crystal  symmetry  case  method  remark  result  measured
Cr3TeO8  P63mc  -  r²SCAN+U  -  formation energy -1.84 eV per atom  -
NdPd3S4  Pm-3n  -  r2SCAN meta-GGA  -  field gradient Vzz (Nd) 0.00 ×10²¹ V/m²; field gradient Vzz (S) -12.0 ×10²¹ V/m²; field gradient's asymmetry (S) 0.00; quadrupole coupling size (S) 20.1 MHz; highest NQR line (S) 10.0 MHz  -
CaTe  Fm-3m  temperature: 300  Boltzmann equation in PET-MAD, on a structure that the potential relaxed and DFT didn't  -  share of the lattice thermal conductivity that is tunnelling between modes at 300 K by the Boltzmann equation in a learned potential 0.71 %; share of the heat-carrying phonons' scattering that is by four-phonon collisions at 300 K by the Boltzmann equation in a learned potential 11.5 %; free path beyond which half of the heat is carried at 300 K by the Boltzmann equation in a learned potential 30.2 nm; lattice thermal conductivity along a at 300 K by the Boltzmann equation in a learned potential 8.36 W/(m K); lattice thermal conductivity along b at 300 K by the Boltzmann equation in a learned potential 8.36 W/(m K); lattice thermal conductivity along c at 300 K by the Boltzmann equation in a learned potential 8.36 W/(m K)  -
InLaO3  P63/mmc  -  r2SCAN meta-GGA  -  gap slope with pressure 28.2 meV/GPa; computed gap slope with log volume -3.99 eV; computed least direct gap slope with log volume -5.68 eV; hydrostatic bulk modulus 142 GPa  -
Rh3InTe5  P2/m  -  HSE06 hybrid DFT  -  computed band gap 0.00 eV  -
PdLaSb  P63/mmc  p-type transport  HSE06 + SOC  -  Seebeck coefficient at 300 K (doping 1e+18 per cm³) -23 μV/K; Seebeck coefficient at 300 K (doping 1e+19 per cm³) -22 μV/K; Seebeck coefficient at 300 K (doping 1e+20 per cm³) -5 μV/K  -
SnZn6Ag6  Immm  -  r2SCAN meta-GGA  -  colour CIELAB (L*) 90; colour CIELAB (a*) 0.00; colour CIELAB (b*) 0.00; colour CIELAB (C*) 0.00  -
Ag4ZrS4  I-42m  -  r2SCAN meta-GGA  signs depend on the cell's orientation  piezoelectric stress coefficient (e14) -0.34 C/m²; piezoelectric stress coefficient (e36) 0.00 C/m²  -
FeLa2Si3  Fmmm  -  r2SCAN meta-GGA  -  electrons per atom (filled shells, La 5d) 2.2; band centre from the Fermi level (filled shells, La 5d) -2.26 eV; electrons per atom (filled shells, La 4f) 0.2; band centre from the Fermi level (filled shells, La 4f) -1.55 eV; electrons per atom (filled shells, Fe 3d) 6.7; band centre from the Fermi level (filled shells, Fe 3d) -2.34 eV  -
CeBr3  P63/m  (10-10) surface, 13.8 Å film  HISS  -  surface ionization energy 8.22 eV  -
GaLaOSe2  Pca21  calculated at 600 K  r2SCAN meta-GGA  -  cubic forces at classical thermal displacements percent of harmonic 24; four phonon percent of heat carrying phonons scattering 11; tunnelling percent of conductivity 11  -
phenacite (Be2SiO4)  -  calculated at 300 K  r2SCAN meta-GGA  -  cubic forces at classical thermal displacements percent of harmonic 12; four phonon percent of heat carrying phonons scattering 2; tunnelling percent of conductivity 1  -
Al4Cu4NiCo  Cm  -  vdW-DF3-opt1  -  density of states within about 0.2 eV of the Fermi level 0.531 states/eV per atom  -
ZnCrO4  P21/c  -  r2SCAN meta-GGA  -  mean Bader basin volume (Zn) 9.6 Å³; mean Bader basin volume (Cr) 7.0 Å³; mean Bader basin volume (O) 14.9 Å³  -
Y12MgCu6  Im-3  -  r2SCAN meta-GGA  -  shear modulus 28.9 GPa; Young's modulus 73.7 GPa; Poisson ratio 0.28; density 5.00 g/cm³; hydrostatic bulk modulus 54.7 GPa; universal anisotropy index 0.00  -
β-Al0.5In0.25Ga1.25O3/β-Al0.75Ga1.25O3 on β-Al0.25Ga1.75O3(010)  -  -  a dielectric-dependent hybrid + SOC  -  electron barrier from the first layer into the second 0.558 eV; computed first layer's gap 5.194 eV; computed second layer's gap 5.848 eV  -
SnPd2  P63/mmc  -  r2SCAN meta-GGA  -  interband ε2 (0.5 eV) 21; interband ε2 (0.75 eV) 8.2; interband ε2 (1 eV) 6.8; interband ε2 (1.25 eV) 11; interband ε2 (1.5 eV) 19; interband ε2 (2 eV) 11  -
a-SiO2/mostly crystalline HfO2 interface with a 50/50 Al/La mixed-oxide layer  -  -  r2SCAN meta-GGA  a learned potential made the glass  threshold shift -0.405 V; added thickness 2.475 Å; energy per cation from its crystalline oxide -0.115 eV  -
AlGe2Te  P-3m1  -  r²SCAN+rVV10  -  volume 26.7 Å³ per atom  -
Mo2TcSe3I  P-1  -  r²SCAN+rVV10  -  magnetic moment 0.00 μB per atom  -
Al3IrHf3Si2  P-62m  -  r2SCAN meta-GGA  -  bulk modulus 149 GPa  -
chalcopyrite AlGaAs2  -  (110) facet, 6.0 Å thick film  GW (G0W0 from r²SCAN)  -  computed smallest direct gap 1.588 eV  -
Heusler Ni2HfAl  Fm-3m  -  PBE0  -  formation energy -0.64 eV per atom  formation enthalpy = -232.8 kJ/mol, or -0.6032 eV/atom (high-temperature direct synthesis calorimetry)
α-NiK3O2  -  -  HSE06 hybrid DFT  -  sizes of the largest moments within atomic spheres (Ni) 0.90 μB  -